DFT results

- Ti2GeSi (Amm2): DFT (r2SCAN) mean atomic volume 15.3 A^3/atom
- ThSe2I2 (C2/m): r²SCAN+rVV10 mean atomic volume 37.9 A^3/atom
- K2ZrWO6 (Fm-3m): DFT (PBEsol) mean atomic volume 13.1 A^3/atom
- calcium zinc oxysulfide (P63mc): DFT (r2SCAN) mean atomic volume 17.3 A^3/atom
- HfNb2S6 (P-31m): rVV10 mean atomic volume 20.7 A^3/atom
- carbon dioxide-I, pressurized to 6 GPa: rVV10 mean atomic volume 11.0 A^3/atom; vs observed: CO2 (Pa-3) at ambient pressure: volume 14.82 Å³/atom (150 K, diffraction)
- Hf-Ti-Bi compound HfTi4Bi (C2/m): DFT (r2SCAN) mean atomic volume 19.3 A^3/atom
- Mg2Ru2As (magnesium ruthenium arsenide) (P4/mbm): DFT (r2SCAN) mean atomic volume 16.6 A^3/atom